Reported measurements

Tl2Ba2CaCu2O8 (tetragonal, I4/mmm, 30 atoms per cell) | experimental | cell volume V 434 Å³
LiH (rock-salt, Fm-3m, Z = 4) | experimental | cell volume V 69 Å³
NbMn2 (C14, P63/mmc, Z = 4) | experimental | cell volume V 164 Å³
LaAlGe (tetragonal, ordered alpha-ThSi2 derivative, I41md, 12 atoms per cell, single crystal, 300 K, powder XRD) | experimental | cell volume V 279 Å³
Zr(FeGe)6 (P6/mmm, Z = 1, powder X-ray diffraction) | experimental | cell volume V 179 Å³
Li2PdO2 (Immm, 10 atoms per cell, diffraction) | experimental | cell volume V 104 Å³
CeMo2Si2C (tetragonal CeCr2Si2C-type, P4/mmm, 6 atoms per cell) | experimental | cell volume V 95 Å³
Si3N4 (hexagonal, P31c, 28 atoms per cell, 298 K, hexagonal form with the longer c axis) | experimental | cell volume V 292 Å³